Compound & Space group & Theory & Result & expt. \\
\hline
Mn$_{5}$Si & #123 & r²SCAN & convex hull distance ΔE$_{hull}$ 106 meV/atom; cohesive energy of the solid 3.55 eV atom⁻¹; DOS at the Fermi level 0.56 per eV per atom; γ$_{bare}$ 7.92 mJ/(mol K²); ρ$_{calc}$ 6.43 g/cc & - \\
BaPd$_{2}$Au & #166 & r²SCAN & convex hull distance ΔE$_{hull}$ 59 meV/atom; cohesive energy of the solid 3.98 eV atom⁻¹; DOS at the Fermi level 0.31 per eV per atom; γ$_{bare}$ 2.92 mJ/(mol K²); ρ$_{calc}$ 9.19 g/cc; ΔE$_{f}$ with SOC -0.569 eV atom⁻¹ & - \\
KEu(NH$_{2}$)$_{3}$ & #14 & r²SCAN & convex hull distance ΔE$_{hull}$ 0.0 meV/atom; cohesive energy of the solid 3.41 eV atom⁻¹; DOS at the Fermi level 0.15 per eV per atom; γ$_{bare}$ 3.8 mJ/(mol K²); ρ$_{calc}$ 2.99 g/cc & - \\
Zr$_{3}$Fe$_{2}$Pd$_{2}$As$_{4}$ & #6 & r²SCAN & convex hull distance ΔE$_{hull}$ 59 meV/atom; cohesive energy of the solid 4.97 eV atom⁻¹; DOS at the Fermi level 0.17 per eV per atom; γ$_{bare}$ 4.5 mJ/(mol K²); ρ$_{calc}$ 7.70 g/cc & - \\
Zr$_{2}$Ni$_{12}$P$_{7}$ & #174 & r²SCAN & convex hull distance ΔE$_{hull}$ 1 meV/atom; cohesive energy of the solid 5.11 eV atom⁻¹; DOS at the Fermi level 0.35 per eV per atom; γ$_{bare}$ 17.2 mJ/(mol K²); ρ$_{calc}$ 7.42 g/cc & - \\
Mg$_{3}$MnPd$_{6}$ & #11 & r²SCAN & convex hull distance ΔE$_{hull}$ 32 meV/atom; cohesive energy of the solid 3.88 eV atom⁻¹; DOS at the Fermi level 0.28 per eV per atom; γ$_{bare}$ 6.7 mJ/(mol K²); ρ$_{calc}$ 8.28 g/cc & - \\
AlTi$_{4}$N$_{2}$S & #187 & r²SCAN & convex hull distance ΔE$_{hull}$ 56 meV/atom; cohesive energy of the solid 5.86 eV atom⁻¹; DOS at the Fermi level 0.54 per eV per atom; γ$_{bare}$ 10.16 mJ/(mol K²); ρ$_{calc}$ 4.58 g/cc & - \\
TiNiRhAu & #47 & r²SCAN & convex hull distance ΔE$_{hull}$ 19 meV/atom; cohesive energy of the solid 5.06 eV atom⁻¹; DOS at the Fermi level 0.15 per eV per atom; γ$_{bare}$ 1.44 mJ/(mol K²); ρ$_{calc}$ 12.07 g/cc; ΔE$_{f}$ with SOC -0.533 eV atom⁻¹ & - \\
Ti$_{2}$V$_{4}$Au$_{3}$C$_{3}$ & #15 & r²SCAN & convex hull distance ΔE$_{hull}$ 48 meV/atom; cohesive energy of the solid 5.65 eV atom⁻¹; DOS at the Fermi level 0.61 per eV per atom; γ$_{bare}$ 17.2 mJ/(mol K²); ρ$_{calc}$ 9.99 g/cc; ΔE$_{f}$ with SOC -0.566 eV atom⁻¹ & - \\
Y2NiIr & Amm2 & r²SCAN & convex hull distance ΔE$_{hull}$ 22 meV/atom; cohesive energy of the solid 5.65 eV atom⁻¹; DOS at the Fermi level 0.59 per eV per atom; γ$_{bare}$ 5.52 mJ/(mol K²); ρ$_{calc}$ 8.54 g/cc; ΔE$_{f}$ with SOC -0.635 eV atom⁻¹ & - \\
LaYCo$_{2}$Ga$_{2}$ & #164 & r²SCAN & convex hull distance ΔE$_{hull}$ 165 meV/atom; cohesive energy of the solid 4.19 eV atom⁻¹; DOS at the Fermi level 0.87 per eV per atom; γ$_{bare}$ 12.36 mJ/(mol K²); ρ$_{calc}$ 6.61 g/cc & - \\
SrLaPd2P2 & P63/mmc & r²SCAN & convex hull distance ΔE$_{hull}$ 9 meV/atom; cohesive energy of the solid 4.74 eV atom⁻¹; DOS at the Fermi level 0.22 per eV per atom; γ$_{bare}$ 3.12 mJ/(mol K²); ρ$_{calc}$ 6.42 g/cc & - \\
Pt$_{12}$GaSn$_{3}$ & #123 & r²SCAN & convex hull distance ΔE$_{hull}$ 0.0 meV/atom; cohesive energy of the solid 5.46 eV atom⁻¹; DOS at the Fermi level 0.35 per eV per atom; γ$_{bare}$ 13.1 mJ/(mol K²); ρ$_{calc}$ 17.99 g/cc; ΔE$_{f}$ with SOC -0.376 eV atom⁻¹ & - \\
Ni$_{14}$ZnIn & #38 & r²SCAN & convex hull distance ΔE$_{hull}$ 91 meV/atom; cohesive energy of the solid 4.28 eV atom⁻¹; DOS at the Fermi level 1.11 per eV per atom; γ$_{bare}$ 41.6 mJ/(mol K²); ρ$_{calc}$ 9.25 g/cc & - \\
La$_{2}$AlSn$_{2}$ & #71 & r²SCAN & convex hull distance ΔE$_{hull}$ 69 meV/atom; cohesive energy of the solid 4.31 eV atom⁻¹; DOS at the Fermi level 0.39 per eV per atom; γ$_{bare}$ 4.65 mJ/(mol K²); ρ$_{calc}$ 6.24 g/cc; ΔE$_{f}$ with SOC -0.715 eV atom⁻¹ & - \\
AgMnS$_{2}$ & #194 & r²SCAN & convex hull distance ΔE$_{hull}$ 32 meV/atom; cohesive energy of the solid 3.59 eV atom⁻¹; DOS at the Fermi level 0.50 per eV per atom; γ$_{bare}$ 4.72 mJ/(mol K²); ρ$_{calc}$ 4.69 g/cc & - \\
MnGaAl$_{2}$ & #139 & r²SCAN & convex hull distance ΔE$_{hull}$ 23 meV/atom; cohesive energy of the solid 3.49 eV atom⁻¹; DOS at the Fermi level 0.33 per eV per atom; γ$_{bare}$ 3.08 mJ/(mol K²); ρ$_{calc}$ 5.07 g/cc & - \\
VMoMn$_{4}$ & #5 & r²SCAN & convex hull distance ΔE$_{hull}$ 211 meV/atom; cohesive energy of the solid 3.74 eV atom⁻¹; DOS at the Fermi level 0.76 per eV per atom; γ$_{bare}$ 10.74 mJ/(mol K²); ρ$_{calc}$ 7.51 g/cc & - \\
SrY4Pd5 & P4/mmm & r²SCAN & convex hull distance ΔE$_{hull}$ 26 meV/atom; cohesive energy of the solid 4.71 eV atom⁻¹; DOS at the Fermi level 0.57 per eV per atom; γ$_{bare}$ 13.3 mJ/(mol K²); ρ$_{calc}$ 7.28 g/cc & - \\
Y$_{5}$Ga$_{2}$Sn$_{2}$ & #64 & r²SCAN & convex hull distance ΔE$_{hull}$ 55 meV/atom; cohesive energy of the solid 4.42 eV atom⁻¹; DOS at the Fermi level 0.49 per eV per atom; γ$_{bare}$ 10.44 mJ/(mol K²); ρ$_{calc}$ 5.64 g/cc; ΔE$_{f}$ with SOC -0.773 eV atom⁻¹ & - \\
Y$_{2}$CoIn$_{8}$ & #123 & r²SCAN & convex hull distance ΔE$_{hull}$ 0.0 meV/atom; cohesive energy of the solid 3.31 eV atom⁻¹; DOS at the Fermi level 0.37 per eV per atom; γ$_{bare}$ 9.6 mJ/(mol K²); ρ$_{calc}$ 7.61 g/cc & Sommerfeld coefficient = 12 mJ/(mol K²) (on a polycrystal) \\
Fe$_{2}$Co & #11 & r²SCAN & convex hull distance ΔE$_{hull}$ 64 meV/atom; cohesive energy of the solid 4.79 eV atom⁻¹; DOS at the Fermi level 0.36 per eV per atom; γ$_{bare}$ 2.58 mJ/(mol K²); ρ$_{calc}$ 8.25 g/cc & - \\
La$_{3}$MnNi$_{8}$ & #160 & r²SCAN & convex hull distance ΔE$_{hull}$ 46 meV/atom; cohesive energy of the solid 4.59 eV atom⁻¹; DOS at the Fermi level 0.54 per eV per atom; γ$_{bare}$ 15.4 mJ/(mol K²); ρ$_{calc}$ 8.51 g/cc & - \\
AgNiAuO$_{4}$ & #74 & r2SCAN+U & convex hull distance ΔE$_{hull}$ 120 meV/atom; DOS at the Fermi level 0.38 per eV per atom; γ$_{bare}$ 6.30 mJ/(mol K²); ρ$_{calc}$ 8.19 g/cc; ΔE$_{f}$ with SOC -0.440 eV atom⁻¹ & - \\
Cs$_{7}$Np$_{3}$O$_{6}$Cl$_{12}$ & #220 & r2SCAN+U & convex hull distance ΔE$_{hull}$ 0.0 meV/atom; DOS at the Fermi level 0.54 per eV per atom; γ$_{bare}$ 35.6 mJ/(mol K²); ρ$_{calc}$ 4.15 g/cc & - \\
Mg$_{3}$Ir$_{2}$In$_{3}$ & #189 & r²SCAN & convex hull distance ΔE$_{hull}$ 84 meV/atom; cohesive energy of the solid 3.60 eV atom⁻¹; DOS at the Fermi level 0.37 per eV per atom; γ$_{bare}$ 7.04 mJ/(mol K²); ρ$_{calc}$ 8.82 g/cc; ΔE$_{f}$ with SOC -0.262 eV atom⁻¹ & - \\
LaPtAgSn$_{2}$ & #129 & r²SCAN & convex hull distance ΔE$_{hull}$ 0.0 meV/atom; cohesive energy of the solid 4.58 eV atom⁻¹; DOS at the Fermi level 0.35 per eV per atom; γ$_{bare}$ 4.15 mJ/(mol K²); ρ$_{calc}$ 9.58 g/cc; ΔE$_{f}$ with SOC -0.769 eV atom⁻¹ & - \\
La$_{2}$Mg$_{3}$Ag$_{4}$ & #64 & r²SCAN & convex hull distance ΔE$_{hull}$ 62 meV/atom; cohesive energy of the solid 2.92 eV atom⁻¹; DOS at the Fermi level 0.71 per eV per atom; γ$_{bare}$ 15.12 mJ/(mol K²); ρ$_{calc}$ 6.17 g/cc & - \\
Sr$_{2}$AuGa & #11 & r²SCAN & convex hull distance ΔE$_{hull}$ 50 meV/atom; cohesive energy of the solid 3.07 eV atom⁻¹; DOS at the Fermi level 0.65 per eV per atom; γ$_{bare}$ 6.08 mJ/(mol K²); ρ$_{calc}$ 6.03 g/cc; ΔE$_{f}$ with SOC -0.621 eV atom⁻¹ & - \\
La$_{2}$CeYN$_{4}$ & #10 & r²SCAN & convex hull distance ΔE$_{hull}$ 24 meV/atom; cohesive energy of the solid 6.05 eV atom⁻¹; DOS at the Fermi level 0.42 per eV per atom; γ$_{bare}$ 7.84 mJ/(mol K²); ρ$_{calc}$ 6.96 g/cc & - \\
La$_{4}$Ir$_{2}$I$_{3}$ & #164 & r2SCAN+rVV10 & convex hull distance ΔE$_{hull}$ 39 meV/atom; cohesive energy of the solid 5.33 eV atom⁻¹; DOS at the Fermi level 0.59 per eV per atom; γ$_{bare}$ 12.60 mJ/(mol K²); ρ$_{calc}$ 7.36 g/cc; ΔE$_{f}$ with SOC -1.250 eV atom⁻¹ & - \\
Cr$_{2}$FeB$_{2}$ & #65 & r²SCAN & convex hull distance ΔE$_{hull}$ 62 meV/atom; cohesive energy of the solid 5.08 eV atom⁻¹; DOS at the Fermi level 0.64 per eV per atom; γ$_{bare}$ 7.55 mJ/(mol K²); ρ$_{calc}$ 6.70 g/cc & - \\